Experimentally, SrAl2O4 (P21) has a volume of 13.71 Å³/atom (diffraction). At the DFT (PBEsol) level, strontium aluminate in P21/m, No. 11 shows a cell volume per atom of 11.1 A^3/atom.
At the r2SCAN+rVV10 level, the (11-1) AsS2 surface in P21, No. 4 (terminated by S over AsS, from the bulk band edges) shows a surface ionization energy of 5.67 eV.